Calculated properties

Crystal & Symmetry & Case & experimental value & Theory & Result \\
\hline
α-zirconium nitride iodide & Pmmn, no. 59 & - & - & r2SCAN & VB1–VB2 splitting at the VBM 0.24 eV; smallest splitting between the lowest and next conduction bands near the conduction band minimum 1.68 eV; minimum energy spacing between the highest and second-highest valence bands near the band edge 0.16 eV; average in-plane hole effective mass (r2SCAN) 0.34 m₀ \\
potassium calcium trifluoride fluoroperovskite & Pm3̄m, no. 221 & - & KCaF3 (Pnma): band gap 10.86 eV & HSE06 & theoretical lowest direct band-gap energy E_dir 8.495 eV \\
tetragonal GaZrTe & P4/nmm, no. 129 & (001) facet & - & r2SCAN+rVV10 & surface energy γ 0.46 J/m² \\
rhombohedral lanthanum aluminium oxide & R3̄c, no. 167 & at 4.5 GPa & LaAlO3 (R-3c) at ambient pressure: thermal conductivity 9 W/(m K) (295 K), thermal conductivity 11.5 W/(m K) (295 K, dc heated bar) & PET-OMAD-S (machine-learned potential) & Tr(κ_L)/3 at 300 K 7.006 W m⁻¹ K⁻¹; κ_lat ⊥ c at 300 K 6.712 W m⁻¹ K⁻¹; lattice contribution to the c-axis thermal conductivity at 300 K 7.594 W m⁻¹ K⁻¹; average κ_L at 300 K (isotopically pure) 7.012 W m⁻¹ K⁻¹ \\
CsCl-type cobalt monoaluminide & - & at 12 GPa & - & PET-OMAD-S (machine-learned potential) & volume per atom 10.6 A^3/atom \\
monoclinic Hg₂SO₃F₂ & Pm, no. 6 & - & - & HSE06 & theoretical direct band gap 3.80 eV \\
Ta3O7F & Cmmm & - & - & r2SCAN & high-frequency dielectric constant ε_∞ (r2SCAN) 5.10 \\
trigonal CaZn₂P₂ & P3̄m1, no. 164 & - & - & PBEsol+D3(BJ) & theoretical VBM–CBM gap 0.73 eV \\
LaAuSb2 & P4/nmm & - & - & r2SCAN & lowest principal value of ρ_e-ph at 300 K from the r2SCAN functional 32.39 μΩ-cm \\
c-boron monoarsenide & - & +4.5% uniaxial strain along [111], other dimensions held & - & PBE+D3(BJ) & electron effective mass 0.33 m₀ \\
rhombohedral PtGeI₆ & R3̄, no. 148 & - & - & rev-vdW-DF2 & theoretical direct band gap 0.74 eV \\
rhombohedral LaAlF₆ & R3̄, no. 148 & - & - & HSE06 & theoretical direct band gap 9.17 eV \\
cubic LuAl₂ & Fd3̄m, no. 227 & on the lattice of YAl2 & - & r2SCAN & electron-phonon coupling constant λ 0.379; 300 K electron mean free path 7.211 nm \\
Li4MnO3 & Imm2 & - & - & r2SCAN & magnetic moment per atom 0.00 μB/atom \\
SbBrCl2F6 & P-1 & - & - & r2SCAN+D4 & volume per atom 18.8 A^3/atom \\
Fe2CuAl & F-43m & - & - & r2SCAN & formation enthalpy -0.11 eV/atom \\
cubic ScRu₃B & Pm3̄m, no. 221 & - & - & PBE & D_calc 8.52 g cm⁻³; energy relative to competing phases 152 meV atom⁻¹; cohesive energy per atom 6.43 eV/atom; DOS at E_F 1.52 per eV per atom \\
trigonal BaMg₃Se₄ & P3̄m1, no. 164 & - & - & r2SCAN & D_calc 4.58 g cm⁻³; energy relative to competing phases 110 meV atom⁻¹; cohesive energy per atom 3.75 eV/atom \\
trigonal elemental iodine & P3₁21, no. 152 & - & - & PBE & formation enthalpy 0.01 eV/atom \\
trigonal Sc₂GaN₃ & P3̄m1, no. 164 & - & - & PBEsol & lowest zone-centre optic mode frequency (negative when imaginary) 115.8 cm-1; Tr(κ_L)/3 at 300 K 10.58 W m⁻¹ K⁻¹; κ_lat ⊥ c at 300 K 11.97 W m⁻¹ K⁻¹; lattice contribution to the c-axis thermal conductivity at 300 K 7.820 W m⁻¹ K⁻¹; average κ_L at 300 K (isotopically pure) 10.63 W m⁻¹ K⁻¹ \\
cubic sodium monoxide & Fm3̄m, no. 225 & at 5 GPa & - & mBJ & electron effective mass 0.55 m₀ \\
trigonal RbFe(SO₄)₂ & P3̄, no. 147 & - & - & r2SCAN+U & maximum on-site magnetic moment 4.07 μB; magnetization 0.00 T; FM stabilisation energy against the most favourable competing order -4 meV per magnetic atom \\
hexagonal Ta₂Ni₃P & P6₃/mmc, no. 194 & - & - & r2SCAN & D_calc 12.53 g cm⁻³; energy relative to competing phases 124 meV atom⁻¹; cohesive energy per atom 6.03 eV/atom; DOS at E_F 0.53 per eV per atom \\
monoclinic TiSiN₂O & Cc, no. 9 & (010) facet, 8.7 Å film & - & PBEsol & E_vac − E_VBM 5.13 eV \\
monoclinic Si₃P₂ & P2₁/m, no. 11 & - & - & r2SCAN & high-frequency dielectric constant ε_∞ (r2SCAN) 9.40 \\
orthorhombic Ag₂PbBr₄ & Cccm, no. 66 & no spin & - & r2SCAN & formation enthalpy -0.68 eV/atom \\
ScBeAl2 & Cmcm & - & - & r2SCAN & D_calc 2.86 g cm⁻³; energy relative to competing phases 125 meV atom⁻¹; cohesive energy per atom 4.06 eV/atom; DOS at E_F 0.64 per eV per atom \\
PdBrF & P21 & - & - & HSE06 & theoretical direct band gap 2.30 eV \\
tetragonal B₂NP & P4̄m2, no. 115 & - & - & GFN1-xTB (tight binding) & electron effective mass 0.63 m₀ \\
Cs2LuBrF4 & P4/mmm & - & - & r2SCAN+rVV10 & magnetic moment per atom 0.00 μB/atom \\
PbSnTe2 & R-3m & - & - & r2SCAN+rVV10 & incompressibility 45 GPa \\
orthorhombic Sr₂GaAlSi₂ & Pmm2, no. 25 & - & - & r2SCAN & D_calc 3.72 g cm⁻³; energy relative to competing phases 1 meV atom⁻¹; cohesive energy per atom 3.73 eV/atom; DOS at E_F 0.36 per eV per atom \\